Crystal  System  Functional  Volume [Å³ per atom]  experimental value
hexagonal Na3Sb  at 8 GPa  WC  22.9  Na3Sb (P63/mmc) at ambient pressure: volume = 29.48 Å³/atom (diffraction)